| formula | symmetry | system | functional | result | experimental value |
|---|---|---|---|---|---|
| epsilon-TiH2 | - | - | PBEsol | mean linear thermal expansion coefficient at 300 K 5.535 10⁻⁶/K; mean Grüneisen parameter at 300 K 1.133; heat capacity at constant pressure at 300 K 27.762 J/(mol K); entropy at 298.15 K 26.658 J/(mol K) | heat capacity 30.3 J/(mol K) (298.15 K), standard entropy 29.7 J/(mol K) (298.15 K); TiH2 (Fm-3m): linear thermal expansion coefficient 12.53 10⁻⁶/K (powder, 303 to 673 K, in-situ EXAFS) |
| rhombohedral YTlTe2 | R-3m | - | PBEsol | entropy at 298.15 K 197.68 J/(mol K) | - |
| cubic HgTm | Pm-3m | - | PBEsol, quasi-harmonic to first order, at constant pressure | heat capacity at constant pressure at 300 K by PBEsol 51.6 J/(mol K) | - |
| orthorhombic CdPdBa2 | Amm2 | - | PET-MAD, harmonic (on a structure that the potential relaxed and DFT didn't) | ratio of the lowest phonon gap's upper edge to its lower (1 if there is no gap) by a learned potential 1; zero-point energy by a learned potential 13.6 meV per atom; vibrational entropy at 298 K by a learned potential 212.4 J/(mol K); harmonic heat capacity at 298 K by a learned potential 98.4 J/(mol K) | - |
| trigonal U2Ca2Na13P3 | P-3m1 | - | PET-OMat, harmonic, on a structure that the potential relaxed and DFT didn't | ratio of the lowest phonon gap's upper edge to its lower (1 if there is no gap) by a learned potential 1.52; zero-point energy by a learned potential 21.5 meV per atom; vibrational entropy at 298 K by a learned potential 880 J/(mol K) | - |
| monoclinic BiBaTeS2 | Pm | - | a learned potential, harmonic, at constant volume, on a structure that the potential relaxed and DFT didn't | harmonic heat capacity at 298 K by a learned potential 119.0 J/(mol K) | - |
| rock-salt RbCl | - | - | PET-OMAD-S (machine-learned potential) | mean linear thermal expansion coefficient at 300 K 37.40 10⁻⁶/K; mean Grüneisen parameter at 300 K 1.564; heat capacity at constant pressure at 300 K 51.60 J/(mol K); entropy at 298.15 K 95.84 J/(mol K) | linear thermal expansion coefficient 40.2 10⁻⁶/K (295 K, compiled room-temperature measurements), Grüneisen parameter 0 (rocksalt, low-temperature limit), heat capacity 52.4 J/(mol K) (298.15 K, evaluated compilation), standard entropy 95.9 J/(mol K) (298 K) |
| half-Heusler HfNiSn | F-43m | - | PET-OMAD-S (machine-learned potential) | lowest optical phonon at the zone centre (negative if imaginary) 170.8 cm⁻¹; mean linear thermal expansion coefficient at 300 K 8.358 10⁻⁶/K; mean Grüneisen parameter at 300 K 1.457; heat capacity at constant pressure at 300 K 71.70 J/(mol K); entropy at 298.15 K 102.09 J/(mol K) | - |
| rhombohedral Tb2GeTe | R-3m | - | PBEsol, harmonic | ratio of the lowest phonon gap's upper edge to its lower (1 if there is no gap) by PBEsol 1.07; zero-point energy by PBEsol 22.0 meV per atom; vibrational entropy at 298 K by PBEsol 163.2 J/(mol K) | - |
| rock-salt PbSe | - | at 4 GPa | PET-OMAD-S (machine-learned potential) | mean linear thermal expansion coefficient at 300 K 15.42 10⁻⁶/K; mean Grüneisen parameter at 300 K 2.003; heat capacity at constant pressure at 300 K 50.32 J/(mol K); entropy at 298.15 K 97.68 J/(mol K) | PbSe (Fm-3m) at ambient pressure: Grüneisen parameter 2 (powder, 298 K, thermodynamic), standard entropy 102.5 J/(mol K) (298.15 K, evaluated compilation); PbSe (cubic, Fm-3m) at ambient pressure: linear thermal expansion coefficient 19.4 10⁻⁶/K (300 K), heat capacity 50.2 J/(mol K) (298 K) |
| rhombohedral AgRb3Cs2Sb2 | R-3m | element: Rb | PBEsol, harmonic, at constant volume | harmonic heat capacity at 298 K by PBEsol 197.6 J/(mol K) | - |
| NaGaTe2 | I4/mcm | element: Na | a learned potential, harmonic, on a structure that the potential relaxed and DFT didn't | ratio of the lowest phonon gap's upper edge to its lower (1 if there is no gap) by a learned potential 1.04; zero-point energy by a learned potential 21.5 meV per atom; vibrational entropy at 298 K by a learned potential 172.8 J/(mol K); mean frequency of Na's vibrations by a learned potential 105 cm⁻¹; root-mean-square displacement of Na along one axis at 298 K by a learned potential 0.199 Å | - |
| tetragonal NaKSe | P4/nmm | element: K | a learned potential, harmonic, on a structure that the potential relaxed and DFT didn't | ratio of the lowest phonon gap's upper edge to its lower (1 if there is no gap) by a learned potential 1; zero-point energy by a learned potential 23.8 meV per atom; vibrational entropy at 298 K by a learned potential 118.8 J/(mol K); mean frequency of K's vibrations by a learned potential 104 cm⁻¹; root-mean-square displacement of K along one axis at 298 K by a learned potential 0.156 Å | - |
| CuAu-ordered Ga2AsP | - | - | PBEsol | mean linear thermal expansion coefficient at 300 K 5.643 10⁻⁶/K; mean Grüneisen parameter at 300 K 0.742; heat capacity at constant pressure at 300 K 90.60 J/(mol K); entropy at 298.15 K 118.36 J/(mol K) | GaP0.5As0.5 (alloy, F-43m): linear thermal expansion coefficient 5.91 10⁻⁶/K (lattice constant measurements) |
| MoP | P-6m2 | at 4 GPa | PET-OMAD-S (machine-learned potential) | mean linear thermal expansion coefficient at 300 K 5.976 10⁻⁶/K; thermal expansion coefficient across the c axis at 300 K 7.959 10⁻⁶/K; thermal expansion coefficient along the c axis at 300 K 2.009 10⁻⁶/K; mean Grüneisen parameter at 300 K 1.641; heat capacity at constant pressure at 300 K 42.22 J/(mol K); entropy at 298.15 K 40.74 J/(mol K) | - |
| Cs2Sr2BiAs | P4mm | - | r²SCAN+rVV10, harmonic | ratio of the lowest phonon gap's upper edge to its lower (1 if there is no gap) by r2SCAN 1; zero-point energy by r2SCAN 14.6 meV per atom; vibrational entropy at 298 K by r2SCAN 321.6 J/(mol K) | - |
| orthorhombic Pt2Nb | Immm | - | PBEsol | lowest optical phonon at the zone centre (negative if imaginary) 107.8 cm⁻¹; mean linear thermal expansion coefficient at 300 K 7.505 10⁻⁶/K; mean Grüneisen parameter at 300 K 2.381; heat capacity at constant pressure at 300 K 73.98 J/(mol K); entropy at 298.15 K 109.23 J/(mol K) | - |
| orthorhombic AlZnCu2 | Pnma | - | a learned potential, quasi-harmonic to first order, at constant pressure, on a structure that the potential relaxed and DFT didn't | heat capacity at constant pressure at 300 K by a learned potential 96.4 J/(mol K) | - |
| rock-salt CaSe | Fm-3m | - | PET-OMAD-S (machine-learned potential) | mean linear thermal expansion coefficient at 300 K 15.24 10⁻⁶/K; mean Grüneisen parameter at 300 K 1.414; heat capacity at constant pressure at 300 K 48.58 J/(mol K); entropy at 298.15 K 70.80 J/(mol K) | heat capacity 48.1 J/(mol K) (B1, 298.15 K), standard entropy 67 J/(mol K) (single crystal, 298 K) |
| rhombohedral Al6AuDy2Si4 | R-3m | - | PBEsol, quasi-harmonic to first order, at constant pressure, with the electrons' part, if any | heat capacity at constant pressure at 300 K by PBEsol 295 J/(mol K) | - |
| CsPaSe3 | Pm-3m | element: Cs | PET-MAD, harmonic (on a structure that the potential relaxed and DFT didn't) | ratio of the lowest phonon gap's upper edge to its lower (1 if there is no gap) by a learned potential 1; zero-point energy by a learned potential 17.7 meV per atom; vibrational entropy at 298 K by a learned potential 241.0 J/(mol K); harmonic heat capacity at 298 K by a learned potential 122.0 J/(mol K); frequency of the octahedra's tilt (negative if imaginary) by a learned potential 25 cm⁻¹; mean frequency of Cs's vibrations by a learned potential 62 cm⁻¹ | - |
| tetragonal Ru2SrAs2 | I4/mmm | - | PBEsol with the coupling to phonons | Sommerfeld coefficient γ 5.50 mJ/(mol K²) | Sommerfeld coefficient 4.1 mJ/(mol K²) (below 8 K, from the heat capacity, on a polycrystal) |
| zinc-blende InP | F-43m | - | PBEsol | mean linear thermal expansion coefficient at 300 K 4.478 10⁻⁶/K; mean Grüneisen parameter at 300 K 0.606; heat capacity at constant pressure at 300 K 45.32 J/(mol K); entropy at 298.15 K 64.56 J/(mol K) | linear thermal expansion coefficient 4.56 10⁻⁶/K, Grüneisen parameter 0.6 (high-temperature value, thermal expansion), heat capacity 44.6 J/(mol K) (cubic, 273 K), standard entropy 59.8 J/(mol K) (298 K) |
| TiTaOs2 | Fm-3m | - | PET-OMAD, quasi-harmonic to first order, at constant pressure (on a structure that the potential relaxed and DFT didn't) | heat capacity at constant pressure at 300 K by a learned potential 95.6 J/(mol K) | - |
| orthorhombic NiSiSe | Pca21 | - | PBEsol, harmonic, at constant volume | harmonic heat capacity at 298 K by PBEsol 66.6 J/(mol K) | - |
| alpha-BeO | - | - | PBEsol | lowest optical phonon at the zone centre (negative if imaginary) 323.6 cm⁻¹; mean linear thermal expansion coefficient at 300 K 4.343 10⁻⁶/K; thermal expansion coefficient across the c axis at 300 K 4.515 10⁻⁶/K; thermal expansion coefficient along the c axis at 300 K 3.998 10⁻⁶/K; mean Grüneisen parameter at 300 K 0.910; heat capacity at constant pressure at 300 K 25.88 J/(mol K) | linear thermal expansion coefficient 9 10⁻⁶/K (average value), linear thermal expansion coefficient 8.5 10⁻⁶/K (hexagonal, single crystal, in the basal plane, 293 to 1073 K), linear thermal expansion coefficient 6.7 10⁻⁶/K (along c, 301 to 747 K), Grüneisen parameter 1.27 (bromellite, 298 K), heat capacity 25.52 J/(mol K) (298 K) |
| cubic Ga6Pt7Sc4 | Im-3m | - | PBEsol, quasi-harmonic to first order, at constant pressure, with the electrons' part, if any | heat capacity at constant pressure at 300 K by PBEsol 413 J/(mol K) | - |
| rhombohedral CuBaRbC4 | R3m | - | a learned potential, harmonic, on a structure that the potential relaxed and DFT didn't | ratio of the lowest phonon gap's upper edge to its lower (1 if there is no gap) by a learned potential 1.18; zero-point energy by a learned potential 67.5 meV per atom; vibrational entropy at 298 K by a learned potential 228.9 J/(mol K) | - |
| rhombohedral BiNaS2 | R-3m | - | PBEsol | entropy at 298.15 K 146.32 J/(mol K) | - |
| tetragonal GaCd2CuTe4 | I-42m | - | r²SCAN+rVV10, harmonic | vibrational entropy at 298 K by r2SCAN 351.2 J/(mol K); lowest phonon among the waves that double the cell (negative if imaginary) by r2SCAN 31 cm⁻¹; highest phonon at Γ without the LO shift by r2SCAN 195 cm⁻¹; mean phonon frequency by r2SCAN 115 cm⁻¹; zero-point energy by r2SCAN 21.5 meV per atom; ratio of the lowest phonon gap's upper edge to its lower (1 if there is no gap) by r2SCAN 1.05 | - |
| cubic SrVO3 | Pm-3m | double counting: following, kelvin: 600 | PBEsol+DMFT at 600 K, paramagnetic | paramagnet's gap by DMFT 0.0 eV; mass enhancement by DMFT 1.6; electronic heat capacity coefficient γ by DMFT, per formula unit 7.7 mJ/(mol K²); paramagnet's largest lasting local moment along one axis by DMFT 0.4 μB; largest instantaneous local moment along one axis by DMFT 1.58 μB | SrVO3 (Pm-3m): Sommerfeld coefficient 8.2 mJ/(mol K²) (from about 0.5 to 20 K, by heat-pulse calorimetry, on a polycrystal) |
| trigonal Al3RhRu2 | P-3m1 | - | PET-OMAD-S (machine-learned potential) | mean linear thermal expansion coefficient at 300 K 8.490 10⁻⁶/K; mean Grüneisen parameter at 300 K 1.816; heat capacity at constant pressure at 300 K 134.70 J/(mol K); entropy at 298.15 K 149.34 J/(mol K) | - |